{"formula": "zinc-blende gallium antimonide", "sg": "F-43m", "case": "geometry optimized at the r²SCAN+rVV10 level", "xc": "TASK", "calculated minimum vertical gap between the valence and conduction bands [eV]": 0.88, "measured": "band gap = 0.8 eV (80 K, optical absorption edge)"}
{"formula": "TiTaSi2Sb2", "sg": "P4mm", "xc": "DFT (r2SCAN)", "average QTAIM atomic volume of Ti [Å3]": 10.5, "average QTAIM atomic volume of Ta [Å3]": 15.2, "average QTAIM atomic volume of Si [Å3]": 17.0, "average QTAIM atomic volume of Sb [Å3]": 24.2}
{"formula": "Cu3Au2", "sg": "C2/m", "xc": "DFT (r2SCAN)", "elastic constant C11 [GPa]": 188, "elastic constant C12 [GPa]": 151, "elastic constant C13 [GPa]": 127, "elastic constant C22 [GPa]": 181, "elastic constant C23 [GPa]": 146, "elastic constant C33 [GPa]": 201}
{"formula": "Ta2Ni2Ga", "sg": "Cmmm", "xc": "DFT (r2SCAN)", "calculated band gap [eV]": 0.00}
{"formula": "Al3O4", "sg": "C2/c", "xc": "DFT (r2SCAN)", "mean atomic volume [A^3/atom]": 9.4}
{"formula": "Cu6Sn5(001)/SrO(100) stack", "xc": "r2SCAN+rVV10", "remark": "this method failed a lab check: work of separation", "ideal work of separation (W_sep) [J/m2]": 0.875}
{"formula": "Sr3Ni4In2", "sg": "C2/m", "xc": "DFT (r2SCAN)", "mean atomic volume [A^3/atom]": 22.6}
{"formula": "VIr3", "sg": "Pmmn", "xc": "DFT (r2SCAN)", "450 nm reflectance [%]": 68, "550 nm reflectance [%]": 66, "633 nm reflectance [%]": 64, "650 nm reflectance [%]": 64}